## FeNiF4 in Pnc2
r2SCAN+U shifted to the HSE06 gap results
direct optical absorption onset E_onset at 1 μm⁻¹: 3.77 eV
calculated excess of the optical onset over the energy gap: 0.05 eV
direct optical absorption onset E_onset at 10 μm⁻¹: 5.73 eV
linear absorption coefficient (direct transitions, 589 nm): 0.00 per μm
ideal solar cell efficiency for a 0.5 μm thick absorber with direct absorption only: 0.3 %

## rock-salt YN
r2SCAN+D3 results
unit-cell parameter a: 4.879 Å
experiment: a = 4.88 Å (X-ray diffraction)

## Rh7La3B2 in I4/mmm
r2SCAN results
dNN(Rh–B): 2.05 Å
dNN(La–Rh): 2.63 Å

## SnZn4S3Se2 in Imm2
PBEsol results
softest optical mode frequency at q = 0 (negative if unstable): -51.50 cm-1

## La2Pd6GaSi in Pmmn
r2SCAN results
ωp: 3.15 eV
vF,rms: 3.89 ×10⁵ m/s
electrical resistivity times electron MFP: 20.6 ×10⁻¹⁶ Ω m²
minimum plasma frequency: 2.85 eV
largest principal plasma frequency: 3.54 eV
electrical resistivity times electron mean free path (ρ·λ) for transport along the best axis: 17.2 ×10⁻¹⁶ Ω m²

## Al5In4Be4LiSi6N20 in Pc
HSE06 results
calculated smallest valence-to-conduction band separation at the same k-point: 4.61 eV
E_hull (compound itself excluded from the hull): 69 meV/atom

## SnNb2Ta in P4_2/mmc
r2SCAN results
B0: 178 GPa

## Na2Te2O5 in C2/c, Sb substitutional on Te, site 8f at 0.19 0.41 0.45
DD-RSH-CAM results
trap level Et − Ev (1+/0): 1.83 eV
trap depth Ec − Et (1+/0): 3.56 eV
trap level Et − Ev (0/1-): 1.93 eV
trap depth Ec − Et (0/1-): 3.47 eV

## CrScO4 in Cmmm
r2SCAN+U results
ρ: 4.19 g cm⁻³
E_hull (compound itself excluded from the hull): 185 meV/atom
Fermi-level density of states: 0.08 per eV per atom

## Ti3C2As(10-10) in P6_3/mmc
r2SCAN results
vacuum work function: 4.44 eV

## Ta4FeCoO12 in Cmmm, at 300 K
r2SCAN+U results
lattice contribution to the thermal conductivity parallel to a: 6.7 W m⁻¹ K⁻¹
b-axis lattice thermal conductivity: 6.1 W m⁻¹ K⁻¹
lattice thermal conductivity along [001]: 5.5 W m⁻¹ K⁻¹

## Pd6FeW in P4/mmm
r2SCAN results
ωp: 2.34 eV
vF,rms: 2.50 ×10⁵ m/s
electrical resistivity times electron MFP: 25.8 ×10⁻¹⁶ Ω m²
minimum plasma frequency: 1.74 eV
largest principal plasma frequency: 2.59 eV
electrical resistivity times electron mean free path (ρ·λ) for transport along the best axis: 21.2 ×10⁻¹⁶ Ω m²

## P3112 V6C5(0001) on Fm-3m CsH(110), fit 2
r2SCAN+rVV10 results
remark: this method failed a lab check: work of separation
work of separation per unit area: 1.61 J m⁻²

## Mg2BeO3 in P61
r2SCAN results
calculated band gap: 4.79 eV

## NaAcO2 in I41/amd
r2SCAN results
energy spacing of the two uppermost valence bands: 0.00 eV

## TiNaKO3 in C2/c, free holes
HSE06+SOC results
thermoelectric power at 600 K and a carrier density of 1e+18 cm⁻³: 758 μV/K
thermoelectric power at 600 K and a carrier density of 1e+19 cm⁻³: 560 μV/K
thermoelectric power at 600 K and a carrier density of 1e+20 cm⁻³: 363 μV/K
thermoelectric power at 600 K and a carrier density of 1e+21 cm⁻³: 183 μV/K